Computed values

| formula | symmetry | functional | remark | result | expt. |
|---|---|---|---|---|---|
| rocksalt GaN | - | r2SCAN+rVV10 | - | volume 9.4 Å3/atom | GaN (P63mc): volume 11.52 Å³/atom (diffraction) |
| NbAuZn₂ | P4/mmm | r2SCAN | metallic, and in good metals electrons carry most of the heat | bulk-to-shear modulus ratio 2.86; longitudinal speed of sound 4.42 km/s; transverse sound velocity 2.16 km/s; average elastic wave velocity vm 2.42 km/s; Debye temp. 288 K; κph,min 0.77 W/m·K | - |
| Li₂CdSnS₄ | I4̄2m | HSE06 | - | volume 22.7 Å3/atom | Li2CdSnS4 (Pmn21): volume 22.48 Å³/atom (296 K, diffraction) |
| SrRh₂Ge₂ | I4/mmm | r2SCAN | - | G 59.6 GPa; modulus of elasticity in tension 147 GPa; Poisson's ratio 0.23; crystallographic density Dx 7.64 g/cc; bulk modulus −V(∂P/∂V) 84.3 GPa; AU 0.65 | - |